ordered Fe3Ga0.5Al0.5 (P4/mmm) by HSE06 (remark: doubtful: it relaxed to a cell whose proportions differ from the given one's by over 8%) -> atomic volume 12.9 A^3/atom
La2W2O9 (P-1) by HSE06 -> atomic volume 13.6 A^3/atom; vs measured: volume 13.37 Å³/atom (293 K, diffraction)
Cs2BeGeO4 (Fddd) by r2SCAN -> atomic volume 19.3 A^3/atom
ZrIr2Au (P4/mmm), +2% strain applied along the [001] axis by PET-OMAD-S (machine-learned potential) -> atomic volume 15.9 A^3/atom
InCrTe3 (P21/m) by r²SCAN+rVV10 -> atomic volume 29.2 A^3/atom
NaIrTe2 (P63/mmc), -0.75% equibiaxial strain in (0001) by PET-OMat-S (machine-learned potential) -> atomic volume 26.4 A^3/atom
CrPd16Si15 (Cm) by r2SCAN -> atomic volume 14.8 A^3/atom
Mo2Co (I4/mcm) by r2SCAN -> atomic volume 13.8 A^3/atom
Sc2NbRu3 (Cmmm) by r2SCAN -> atomic volume 16.1 A^3/atom
Ba5In3HfTa3O18 (P21/m) by r2SCAN -> atomic volume 14.2 A^3/atom
U2PtCu3Si4 (P-4m2) by r2SCAN -> atomic volume 16.2 A^3/atom
Y8PtIn3 (P63mc) by r2SCAN -> atomic volume 28.0 A^3/atom
Sc2PtAl (Pmm2) by r2SCAN -> atomic volume 18.5 A^3/atom
Fe3CrSn2(PO4)6 (R3) by r²SCAN+U -> atomic volume 12.7 A^3/atom
trifluorosulfonium tetrafluoroborate (P213), spin-unpolarized by r²SCAN+rVV10 -> atomic volume 18.7 A^3/atom; vs measured: (SF3)(BF4) (Pnma): volume 13.77 Å³/atom (diffraction)
Hg2TeO5 (Pna21) by r2SCAN -> atomic volume 13.7 A^3/atom; vs measured: volume 13.42 Å³/atom (diffraction)
Ga3Ge (Fm-3m) by vdW-DF-cx -> atomic volume 19.3 A^3/atom
AlWO4 (Cmmm) by PBEsol -> atomic volume 9.9 A^3/atom; vs measured: AlWO4 (C2/m): volume 9.78 Å³/atom (diffraction)
NiSbO2 (C2221), spin-unpolarized by PBEsol -> atomic volume 13.1 A^3/atom
vanadium phosphide (I41md) by r2SCAN -> atomic volume 13.2 A^3/atom; vs measured: VP (P63/mmc): volume 13.62 Å³/atom (diffraction)
TlLuS2 (P63/mmc) by r²SCAN+rVV10 -> atomic volume 24.5 A^3/atom
TlInAl2Br8 (R-3) by r²SCAN+rVV10 -> atomic volume 33.0 A^3/atom
Mg2RhIn2 (Ibam) by r2SCAN -> atomic volume 21.5 A^3/atom
B2CTe (I-42d) by r2SCAN -> atomic volume 11.5 A^3/atom
Zr2BiTe (P21/c) by r²SCAN+rVV10 -> atomic volume 25.4 A^3/atom
Ti4Cu3 (P6/mmm) by LDA -> atomic volume 13.6 A^3/atom
Tb(OH)2Cl (P21/m) by r²SCAN+rVV10 -> atomic volume 11.5 A^3/atom; vs measured: volume 11.88 Å³/atom (140 K, diffraction)
α-GeSe (Pnma) by HSE06+D3 -> atomic volume 23.2 A^3/atom; vs measured: volume 22.57 Å³/atom (diffraction)
chalcopyrite CuGaS2 (I-42d) by r2SCAN -> atomic volume 18.6 A^3/atom; vs measured: volume 18.75 Å³/atom (diffraction)
germanium dioxide (Ama2) by r2SCAN -> atomic volume 16.3 A^3/atom; vs measured: GeO2 (P42/mnm): volume 9.21 Å³/atom (diffraction)
Mg2HgI4 (R-3m) by vdW-DF2 -> atomic volume 39.4 A^3/atom
As2SO5 (Cm), P = 5 GPa by r2SCAN -> atomic volume 12.8 A^3/atom